Computed values

According to r2SCAN meta-GGA, beta-P<sub>2</sub>Zn in P2<sub>1</sub>/c, no. 14 has a shear modulus of 47.1 GPa, a modulus of elasticity in tension of 117 GPa, a Poisson's ratio of 0.24, a density of 3.59 g/cm^3, a modulus of hydrostatic compression of 75.5 GPa and a universal anisotropy of 0.38. Measurements on it find a density of 3.55 g/cm³ (β, monoclinic) and a bulk modulus of 64.5 GPa (single crystal, ultrasonic velocities). Measurements on P2Zn (P41212) find a shear modulus of 39.3 GPa (single crystal, ultrasonic velocities).
At the r2SCAN meta-GGA level, CrFe<sub>4</sub>Pd in F-43m, no. 216 shows a wavelength at the reflectance minimum of 550 nm and a reflectance at the dip minimum of 54 %.
According to a fit to the RPA's screening (on r²SCAN's bands), Al<sub>8</sub>BiP<sub>7</sub> in F-43m, no. 216 has an inverse screening length of 1.20 Å⁻¹.
At the r²SCAN+rVV10 level, Au<sub>2</sub>PdTe<sub>6</sub> in P-31m, no. 162 shows a calculated band gap E<sub>g</sub> of 0.00 eV.
According to r2SCAN meta-GGA, AsGa<sub>2</sub>InP<sub>2</sub> in I-4m2, no. 119 ((001)-plane biaxial strain: +3.6%) has a cell parameter a of 4.148 Å, a lattice parameter c of 16.50 Å, a density of 4.575 g/cm^3, a mean nearest-neighbour (NN) spacing of 2.459 Å, a d<sub>min</sub>(As–first shell) of 2.484 Å and a distance from As to its farthest first-shell neighbor of 2.484 Å.
According to GGA-PBEsol, AgPS in Pnma, no. 62 (under 0.5 GPa pressure) has an average volume per atom of 19.9 Å³ per atom.
According to RPBE, the (001) surface of As<sub>8</sub>TcW<sub>3</sub> in C2/m, no. 12 has a hydrogen adsorption energy calculated with the RPBE functional of 0.21 eV, a RPBE E<sub>ad</sub>(OH) of 0.68 eV and a ΔE_H* − ΔE_OH* from RPBE of -0.46 eV.
At the r²SCAN+rVV10 level, Se<sub>2</sub>V in R-3m, no. 166 shows an exfoliation energy per unit area of 21.4 meV/Å^2, an exfoliation energy per atom of 71 meV/atom, an exfoliation energy relative to a lower-energy bulk stacking of 23.0 meV/Å^2, a Fermi-level DOS of the isolated layer of 0.37 per eV per atom and a monolayer work function of 5.32 eV.